{"compound": "Nb₂MnRh₅", "space_group": "Pbam", "method": "r²SCAN", "magnetization M [μ_B/atom]": 0.00}
{"compound": "BaGa₂B₂O₇", "space_group": "Cmcm", "system": "-1.5% equibiaxial strain in (001)", "method": "HSE", "lattice parameter along the a axis [Å]": 11.62, "cell parameter along the b axis [Å]": 8.570, "c-axis lattice parameter [Å]": 5.905, "ρ [g/cm3]": 4.638, "nearest-neighbor distance averaged over all atoms [Å]": 1.629, "shortest Ba–neighbor distance in the first coordination shell [Å]": 2.689, "expt.": "BaGa2B2O7 (Cmcm): a = 11.743, b = 8.708, c = 5.804 Å (X-ray powder diffraction, on the paper's own axes)"}
{"compound": "WOF3", "space_group": "P212121", "system": "at 300 K", "method": "r2SCAN+U", "frequency below which phonons contribute 50% of κ_L in 100 nm grains [cm-1]": 46, "frequency below which phonons contribute 90% of κ_L in 100 nm grains [cm-1]": 364}
{"compound": "Be4CdTe5", "space_group": "I-4m2", "system": "(100) surface, 8.1 Å film", "method": "GGA-PBEsol", "surface IP [eV]": 4.89}
{"compound": "Cd5TeS4", "space_group": "I-4m2", "method": "r2SCAN+rVV10", "S11 + S12 at 0 K [1/TPa]": 24.5, "s13(0 K) [1/TPa]": -19.6, "s33(0 K) [1/TPa]": 46.8}
{"compound": "Mg₂HgZnS₄", "space_group": "P3m1", "method": "MACE-MPA-0 (machine-learned potential)", "B_0 [GPa]": 56}
{"compound": "Mg₂TiAl", "space_group": "P4/mmm", "method": "rSCAN", "D(E) averaged from about 0.2 eV below to about 0.2 eV above E_F [states/eV per atom]": 0.547, "average electron speed at the Fermi level [10⁵ m/s]": 3.963}
{"compound": "SrMnTeO₆", "space_group": "P312", "method": "r2SCAN+U", "formation energy [eV atom⁻¹]": -2.06}
{"compound": "TiMnFe2", "space_group": "P4/mmm", "method": "r2SCAN + SOC", "orbital moment μ_L of Ti for spins parallel to the c axis [μB]": -0.015}
{"compound": "AgBSe₂", "space_group": "P1̄", "method": "r2SCAN+rVV10", "EFG tensor eigenvalue V_zz for Ag [×10²¹ V/m²]": 7.96, "Ag quadrupolar asymmetry parameter η_Q": 0.54, "EFG tensor eigenvalue V_zz for B [×10²¹ V/m²]": 1.94, "B quadrupolar asymmetry parameter η_Q": 0.30, "B quadrupolar coupling magnitude [MHz]": 1.91, "position of the highest-frequency peak in the boron NQR spectrum [MHz]": 0.968}
{"compound": "ilmenite-type calcium stannate", "method": "HSE06+BSE", "n_BSE(589 nm)": 1.974}
{"compound": "Ba₇Ru₄O₁₅Br₂", "space_group": "R3̄m", "method": "r²SCAN", "ε_2^inter(0.5 eV)": 0.50, "ε_2^inter(0.75 eV)": 0.67, "ε_2^inter(1 eV)": 1.6, "ε_2^inter(1.25 eV)": 2.5, "ε_2^inter(1.5 eV)": 3.4, "ε_2^inter(2 eV)": 0.41}